Simulation summary

Formula; Space group; Theory; Remark; Result; observed
Sc4SbTeSe2; P2/m; r2SCAN; -; "lightness (L*) 61; a* value 5; CIELAB b* -2; chroma (C*_ab) 5"; -
Nb2Se(001) [C2/m]/Ba2ZnSb2(010) [Ibam] junction; -; r²SCAN+rVV10; this method failed a lab check: work of separation; work of separation W_sep 0.833 J/m²; -
Cd5 S4 Se1; R3m; HSE03; -; theoretical bandgap 1.5 eV; -
Fr2InGaCl6; Fm-3m; r²SCAN+rVV10; -; highest zero-field quadrupole resonance frequency of the Cl nuclei 12.6 MHz; -
Mo1 S1 Te1; P63mc; r²SCAN+rVV10 shifted to the HSE06 gap; -; "long-wavelength refractive index 3.79; ion-clamped dielectric constant 14.4; real part of the complex refractive index at 589 nm 5.00; birefringence in the long-wavelength limit 0.840; birefringence (λ = 589 nm) 1.594; direct-transition absorption onset at α = 1 × 10⁴ cm⁻¹ 1.79 eV"; -
Ag1 Mg1 Y1; P-62m; r2SCAN; -; cell volume per atom 23 Å3/atom; volume = 23.37 Å³/atom (diffraction)
Cu5 V1; Cmmm; MACE-MPA-0 (machine-learned potential); -; cell volume per atom 13 Å3/atom; -
Rb2SrV3F12; C2/m; r²SCAN+U; -; m_e* 7.70 m_0; -